Q: What does r²SCAN give for YZnAl (space group #62)?
A: The shear modulus is 57.7 GPa, the Young's modulus is 138 GPa, the Poisson ratio is 0.20, the density is 4.92 g/cm³, the hydrostatic bulk modulus is 75.3 GPa and the universal anisotropy index is 0.18.

Task: estimate the HSE06 result for RhNiAl2 (space group #51) (remark: doubtful: it includes the strain energy of another functional's geometry).
Answer: formation energy -1.01 eV per atom

Task: estimate the r²SCAN result for Ti3Sb (space group I4/mcm).
Answer: log moment slope with log volume 5.22 and hydrostatic bulk modulus 113 GPa

Task: estimate the r2SCAN shifted to the HSE06 gap result for AcIrH4 (space group #15).
Answer: refractive index at 589 nm (at 37° from a) 2.85, refractive index at 589 nm (along b) 2.96 and refractive index at 589 nm (at 21° from c) 3.67

Task: estimate the r²SCAN result for Sc4BiSbSe2 (space group P2/m).
Answer: colour CIELAB (L*) 67, colour CIELAB (a*) -2, colour CIELAB (b*) -3 and colour CIELAB (C*) 4

Task: estimate the the RPA on formation and cohesion (on r2SCAN's orbitals) result for PtIn2 (space group #225) (remark: from fcc In).
Answer: formation energy by the RPA -0.54 eV per atom

Q: What does r²SCAN give for Ti5Mn4Al (space group #123)?
A: The mean Bader charge (Ti) is 1.09 e, the mean Bader charge (Mn) is -1.18 e and the mean Bader charge (Al) is -0.75 e.

Task: estimate the r2SCAN with HSE06 band edges result for an O vacancy defect in o-hafnium oxide (space group #29) (site at 0.13 0.43 0.36, multiplicity 4, Wyckoff letter a) (remark: further charges may be stable).
Answer: unpaired electrons (charge +2) 0.00, unpaired electrons (charge +1) 1 and unpaired electrons (charge 0) 0.00

Q: What does GGA-PBEsol give for ScHfRhZn (space group P4mm)?
A: The shear modulus (Hill average) is 42.15 GPa, the Young's modulus (Hill average) is 113.3 GPa, the elastic constant C11 is 148.5 GPa, the elastic constant C12 is 115.4 GPa, the elastic constant C13 is 101.8 GPa and the elastic constant C33 is 158.5 GPa.

Task: estimate the r²SCAN result for Sr2Ca6IrPt (space group #225).
Answer: field gradient Vzz (Sr) 0.00 ×10²¹ V/m², field gradient Vzz (Ca) -4.68 ×10²¹ V/m², field gradient's asymmetry (Ca) 0.00, quadrupole coupling size (Ca) 4.62 MHz, highest NQR line (Ca) 0.990 MHz and field gradient Vzz (Ir) 0.00 ×10²¹ V/m²

Task: estimate the r2SCAN with HSE06's shift result for amorphous Se49Ge46Te5 (remark: a learned potential made the glass).
Answer: refractive index at 1550 nm 3.312

Q: What does r2SCAN+rVV10 give for P6_3/mmc Re(10-10) on P-4m2 InGaP2(001) [zincblende (100)]?
A: The shortest distance across is 2.34 Å and the interface dipole is 0.51 eV.

Q: What does r2SCAN+SOC give for La(CN2)Br (space group #11)?
A: The valence spin splitting is 0.00 meV, the valence spin splitting coefficient α is 0.00 eV Å, the conduction spin splitting is 0.00 meV and the conduction spin splitting coefficient α is 0.00 eV Å.

Task: estimate the GGA-PBEsol result for a W-on-Mo substitution in Hf2MoFe3 (space group #166) (1 out of 4) (remark: not the ground state).
Answer: lattice constant a 5.049 Å, lattice constant c 11.64 Å, mean distance from the doped site to its 6 nearest neighbours 2.432 Å and change in volume per atom 0.176 %

Q: What does r²SCAN give for ZrFe2B2 (space group #139)?
A: The magnetic moment is 0.79 μB per atom.

Q: What does r2SCAN with HSE06 band edges give for a Mg-on-Y substitution in N-wollastonite (YSiO2N) (space group #15) (4e (0, 0.01, 0.25), under optimal growth conditions for forming this defect) (remark: further charges may be stable; By its imaginary polar vibration the perfect crystal would distort at 0 K, and these numbers are for the undistorted form)?
A: The formation energy with Fermi level in mid gap is 1.47 eV.

Task: estimate the r²SCAN result for BaNi3Ga2 (space group P6/mmm).
Answer: nearest neighbours (Ni–Ga) 2.46 Å and nearest neighbours (Ba–Ga) 3.20 Å

Task: estimate the HSE06+SOC result for p-type carriers in BaAg2SiTe2Se2 (space group #5).
Answer: highest power factor over relaxation time (300 K) 2.6 ×10¹⁰ W/(m K² s), highest power factor over relaxation time (600 K) 7.1 ×10¹⁰ W/(m K² s) and highest power factor over relaxation time (900 K) 13 ×10¹⁰ W/(m K² s)

Task: estimate the r²SCAN result for Sr2ScPaO6 (space group #14).
Answer: energy above hull 0.0 meV/atom, cohesive energy 6.75 eV/atom, density 6.24 g/cm³ and formation energy with spin-orbit coupling -3.659 eV/atom

Task: estimate the r²SCAN result for NaCoVSe3 (space group #11).
Answer: magnetisation 0.072 T and spin polarisation at Fermi level -35 %

Q: What does HSE06 give for Ag2SnTeS2 (space group #36)?
A: The calculated least direct gap is 1.11 eV, the calculated band gap with spin-orbit coupling is 1.05 eV and the calculated least direct gap with spin-orbit coupling is 1.05 eV.

Task: estimate the r²SCAN result for anti-ThCr2Si2-type Gd2BiO2.
Answer: electrons per atom (filled shells, Gd 5d) 1.4, band centre from the Fermi level (filled shells, Gd 5d) -4.38 eV, electrons per atom (filled shells, Gd 4f) 7.1, band centre from the Fermi level (filled shells, Gd 4f) -5.08 eV, electrons per atom (filled shells, Bi 6s) 1.8 and band centre from the Fermi level (filled shells, Bi 6s) -10.57 eV

Task: estimate the an estimate of Ce³⁺'s light (PBEsol ΔSCF and a learned potential's force constants, scaled to measurement) result for Sr2Si5N8 (space group #31).
Answer: estimated energy of Ce³⁺'s 5d-4f emission 2.58 eV

Task: estimate the r2SCAN+D3(BJ) result for Zr3SSe3Te2 (space group #156) ((0001)-plane biaxial strain: +2.4%).
Answer: energy relative to the unstrained cell 9.909 meV/atom and mean in-plane stress, positive in tension 2.428 GPa